[r2SCAN+rVV10] GaCuTe2 [#156] (remark: metallic, and in good metals electrons carry most of the heat): ratio of bulk modulus to shear modulus = 2.60, longitudinal acoustic velocity = 3.72 km/s, transverse sound velocity = 1.87 km/s, average speed of sound = 2.10 km/s, Θ_D = 208 K, lower limit of lattice thermal conductivity = 0.46 W/m-K; vs experiment: GaCuTe2 (I-42d): longitudinal speed of sound 3.985 km/s (polycrystal, ultrasonic pulse-echo), transverse speed of sound 2.115 km/s (polycrystal, ultrasonic pulse-echo), mean speed of sound 2.364 km/s (polycrystal, 295 K, ultrasonic pulse-echo); GaCuTe2 (chalcopyrite, I-42d): Debye temperature 183 K